DFT results

Within HSE06 hybrid DFT, Cl substituting for S in Zn3SSe2 (space group Cc) (1 in 6) (remark: doubtful: it includes the strain energy of another functional's geometry) is found to have a substitution energy of 1.96 eV.
Within derived from DFT (r2SCAN), hexagonal lithium nitrate (space group P6₃22) is found to have a starting DFT (r2SCAN) gap for G0W0 of 2.59 eV.
NiMnF$_{6}$ (space group R-3) was studied in MACE-MPA-0 (machine-learned potential), where its bulk elastic modulus equals 33 GPa.
TiRu3Ga2 (space group P4/mmm) was studied in r2SCAN meta-GGA, where its unscreened plasma frequency equals 5.54 eV, its root-mean-square Fermi velocity equals 4.91 ×10⁵ m/s, its resistivity–mean free path product (ρλ) equals 9.20 ×10⁻¹⁶ Ω m², its minimum plasma frequency equals 4.93 eV, its highest plasma frequency ω$_{p}$ in any direction equals 5.82 eV and its ρ$_{0λ}$ along the best axis equals 8.78 ×10⁻¹⁶ Ω m².
Within r2SCAN meta-GGA, NiIr3Si2 (space group P-4m2) is found to have an unscreened plasma frequency of 6.88 eV, a root-mean-square Fermi velocity of 6.97 ×10⁵ m/s, a resistivity–mean free path product (ρλ) of 8.00 ×10⁻¹⁶ Ω m², a minimum plasma frequency of 6.41 eV, a highest plasma frequency ω$_{p}$ in any direction of 7.09 eV and a ρ$_{0λ}$ along the best axis of 7.48 ×10⁻¹⁶ Ω m².
In experiments on PbWO4 (I41/a), the optical gap is 4.3 eV (exciton peak from polarized reflectivity) and the band gap is 3.9 eV (scheelite). Within HSE06 hybrid DFT, scheelite-type PbWO4 (space group I41/a) is found to have a calculated min. direct gap of 4.44 eV and a calculated band gap with SOC of 4.07 eV.
Within r2SCAN+rVV10 with HSE06 band edges, Se$_{\mathrm{Zn}}$ in ordered Cd$_{0.8}$Zn$_{0.2}$Se (space group R3m) (under the most favorable growth conditions for the defect) is found to have a formation energy for E$_{F}$ in the middle of the band gap of 0.97 eV.
Within r2SCAN+rVV10, AuFr$_{3}$S$_{2}$ (space group R-3c) is found to have an E above hull of 0.0 meV/atom, a volumetric mass density of 6.25 g/cm^3 and an energy of formation including the spin-orbit interaction of -1.066 eV/atom.